Crystal & Space group & Method & Result & observed \\
\hline
alpha-Ga4GeO8 & C2/m & r2SCAN & volume at 300 K 10.95 Å³/atom; density at 300 K 5.60 g/cm³; static bulk modulus 167 GPa; bulk modulus at 0 K 164 GPa; bulk modulus at 300 K 163 GPa; heat capacity at constant pressure at 300 K 237 J/(mol K) & volume 10.84 Å³/atom (diffraction) \\
Zr2Se3S3 & Pm & a learned potential, harmonic, on a structure that the potential relaxed and DFT didn't & ratio of the lowest phonon gap's upper edge to its lower (1 if there is no gap) by a learned potential 1.16; zero-point energy by a learned potential 37.6 meV per atom; vibrational entropy at 298 K by a learned potential 243.2 J/(mol K) & - \\
perovskite MgKH3 & - & r2SCAN & vibrational entropy (50 K) 4.0 J/(mol K); vibrational entropy (100 K) 18.0 J/(mol K); vibrational entropy (200 K) 46.0 J/(mol K); vibrational entropy (298 K) 70.5 J/(mol K); vibrational entropy (600 K) 131.0 J/(mol K); vibrational entropy (1000 K) 186.5 J/(mol K) & - \\
AlCaTeO6 & P-31c & r2SCAN & energy above hull 138 meV/atom; cohesive energy 4.89 eV/atom; states at Fermi level 0.54 per eV per atom; unenhanced Sommerfeld coefficient 11.52 mJ/(mol K²); density 4.36 g/cm³; formation energy with spin-orbit coupling -2.103 eV/atom & - \\